First-principles data

Task: estimate the PET-OMat-S (machine-learned potential) result for NdNb2Al4 [I4/mmm, No. 139].
Answer: formation energy per atom -0.41 eV per atom

Q: What does r²SCAN with HSE06 band edges give for interstitial O in SrGa2O4 [P21/c] (in the growth that favours it most) (remark: further charges may be stable)?
A: The ΔEf(q = +1) with the Fermi energy at the VBM is 1.17 eV, the ΔEf(q = 0) with the Fermi energy at the VBM is 2.17 eV, the ΔEf(q = -1) with the Fermi energy at the VBM is 4.62 eV and the ΔEf(q = -2) with the Fermi energy at the VBM is 7.00 eV.

Q: What does r²SCAN with HSE06 band edges give for the point defect V_Si in cuspidine (Ca4Si2O7F2) (lattice site 4e (0.23, 0.19, 0.63), growth environment where the defect forms most readily)?
A: The ΔEf(q = +3) with the Fermi energy at the VBM is 1.45 eV, the ΔEf(q = +2) with the Fermi energy at the VBM is 1.69 eV, the ΔEf(q = +1) with the Fermi energy at the VBM is 2.67 eV, the ΔEf(q = 0) with the Fermi energy at the VBM is 4.75 eV, the ΔEf(q = -1) with the Fermi energy at the VBM is 8.24 eV and the ΔEf(q = -2) with the Fermi energy at the VBM is 11.32 eV.

Q: What does r²SCAN shifted to the HSE06 gap give for Pd3PtS4 [P42/m, No. 84]?
A: The no(589 nm) is 4.67 and the refractive index at 589 nm for light polarized along c is 4.55.

Q: What does PBEsol give for MgSnBi2 [Pmmn]?
A: The atomic volume is 28.3 Å3/atom.

Task: estimate the r2SCAN result for PdCu2Zn6 [P-62m, No. 189].
Answer: unscreened Drude plasma frequency ħω_p 7.42 eV, lowest principal unscreened plasma frequency 6.42 eV, lowest plasmon energy ħω_pl 12.44 eV, plasmonic FOM (−Re ε/Im ε) at 633 nm 1.1, absorptance averaged over the solar spectrum in the opaque limit 24 % and visible light transmission (VLT) through a 10 nm film 29 %

Q: What does r2SCAN give for the (010) surface of LaPt4Hg [Cmmm]?
A: The E_vac − EF is 3.53 eV.

Task: estimate the r2SCAN result for Pd5Pt4Ag [P4/mmm, No. 123].
Answer: magnetization 0.18 T and spin polarization of the density of states at the Fermi level -19 %

Task: estimate the r2SCAN result for CuCrZrS4 [Imma, No. 74].
Answer: stiffness matrix element C11 160 GPa, stiffness matrix element C12 53.0 GPa, stiffness matrix element C13 63.4 GPa, stiffness matrix element C22 149 GPa, stiffness matrix element C23 70.3 GPa and stiffness matrix element C33 127 GPa

Q: What does r2SCAN give for the (100) surface of YRuZn2 [I4/mmm] (8.0 Å film)?
A: The average distance from each atom to its closest neighbor is 2.666 Å, the height difference between the highest and lowest nuclei in the film is 6.856 Å and the shortest nearest-neighbor distance is 2.544 Å.

Task: estimate the HSE06+D3 result for C4H5BrClN3 [P-1, No. 2] ((001) biaxial strain, ε = +1.5%).
Answer: computed band-gap energy 3.57 eV

Q: What does r²SCAN with hybrid band edges give for AlLuO3 on top of 4H-SiC (remark: a learned potential made the glass)?
A: The valence band offset (barrier for holes from 4H-SiC into AlLuO3) is 2.489 eV.

Q: What does B3LYP give for tetraberyllium boride [P4/nmm, No. 129]?
A: The atomic volume is 7.8 Å3/atom.
In the lab, it shows a volume of 8.00 Å³/atom (diffraction).

Task: estimate the r²SCAN+U result for K5NaCe2(SO4)6 [C2/m, No. 12].
Answer: energy above the convex hull 0.0 meV/atom and density 3.28 g/cc

Q: What does r²SCAN-L give for Cl substituting for Te (site 4 of 4) in Sb4AsTe7 [P-3m1] (14.3% Cl)?
A: The near-Fermi-level density of states (DOS, window half-width ≈ 0.4 eV) is 0.374 states/eV per atom.

Task: estimate the HSE06 result for the point defect N_Ga in La2GaN3 [C2/c, No. 15].
Answer: transition level ε(2+/0) measured from the VBM 1.35 eV and transition level ε(2+/0) measured down from the CBM 1.28 eV

Q: What does HSE06 give for Hf2ZrSe4Te2 [P3m1, No. 156] (under 3 GPa)?
A: The computed band-gap energy is 0.00 eV.

Task: estimate the r2SCAN result for YSO [Cmce].
Answer: atomic volume 16.6 Å3/atom

Task: estimate the r²SCAN+U result for NiMnCr2O6 [R3, No. 146].
Answer: effective mass of conduction electrons within the a–b plane 4.7 m0 and electron m* (∥ c) 8.7 m0

Q: What does PBEsol give for InSc2AlO6 [Cm, No. 8] (remark: doubtful: the cell and its end members may not have kept one structure)?
A: The mixing energy relative to InSc3O6 and InAl3O6 in the Cm structure is 32.50 meV/atom.

Task: estimate the PBEsol result for Pb2SnSTe2 [P3m1, No. 156] ((0001) biaxial strain, ε = -0.8%).
Answer: atomic volume 29.6 Å3/atom

Task: estimate the r2SCAN result for TiSn9O20 [C2/m].
Answer: ⟨V_Bader⟩(Ti) 7.0 Å3, ⟨V_Bader⟩(Sn) 9.9 Å3 and ⟨V_Bader⟩(O) 13.1 Å3

Q: What does HSE06+BSE give for CsSrTlCl6 [P312, No. 149]?
A: The electron–hole binding energy of the lowest direct excitonic state is 2.055 eV and the first bright exciton energy EX is 2.298 eV.

Task: estimate the r²SCAN with HSE06 band edges result for the point defect Pr_La in La3MgAlS7 [P63, No. 173] (in the growth limit that most favours this defect).
Answer: ΔEf(q = +2) with the Fermi energy at the VBM 0.12 eV and ΔEf(q = 0) with the Fermi energy at the VBM 0.00 eV

Q: What does PBEsol give for YPd2Sn [P63/mmc, No. 194] (remark: without LO-TO splitting)?
A: The top zone-centre optical mode is 185 cm^-1.

Q: What does r2SCAN give for Sc2HfAlN [P4/mmm, No. 123]?
A: The formation energy per atom is -1.08 eV per atom.

Task: estimate the r²SCAN+U result for Ba6Y2Co4O15 [P2/c, No. 13].
Answer: stiffness matrix element C11 165 GPa, stiffness matrix element C12 59.2 GPa, stiffness matrix element C13 68.9 GPa, stiffness matrix element C22 163 GPa, stiffness matrix element C23 55.3 GPa and stiffness matrix element C33 137 GPa

Task: estimate the r2SCAN result for SrZn2Ga5 [Immm, No. 71].
Answer: partial DOS of Sr 4d states at EF per eV and Sr atom 0.18, partial DOS of Zn 3d states at EF per eV and Zn atom 0.008, partial DOS of Ga 4s states at EF per eV and Ga atom 0.073 and partial DOS of Ga 4p states at EF per eV and Ga atom 0.20

Q: What does r²SCAN shifted to the HSE06 gap give for RbNaPtS2 [Cmc21, No. 36]?
A: The computed absorption threshold measured from the band-gap energy is 0.71 eV, the direct absorption edge (α = 10 μm⁻¹) is 3.17 eV, the direct contribution to the absorption coefficient at 589 nm is 0.00 per μm and the theoretical maximum power conversion efficiency of a 0.5 μm thick solar cell from direct absorption is 3.4 %.

Task: estimate the SevenNet-l3i5 (machine-learned potential) result for InAu2Sb [P4/mmm, No. 123].
Answer: lowest zone-center optical phonon frequency (negative if imaginary) 14.29 cm^-1

Task: estimate the r²SCAN shifted to the HSE06 gap result for ZnAu2O4 [I41/amd, No. 141].
Answer: computed absorption threshold measured from the band-gap energy 0.65 eV, direct absorption edge (α = 10 μm⁻¹) 3.63 eV, direct contribution to the absorption coefficient at 589 nm 0.00 per μm and theoretical maximum power conversion efficiency of a 0.5 μm thick solar cell from direct absorption 2.4 %

Q: What does r²SCAN+rVV10 give for Ag2Cl13 [P-1, No. 2]?
A: The number of 4d electrons per silver atom in filled states is 9.4, the band center ε_4d − EF of occupied Ag states is -3.80 eV, the number of 3p electrons per chlorine atom in filled states is 5.1 and the band center ε_3p − EF of occupied Cl states is -2.38 eV.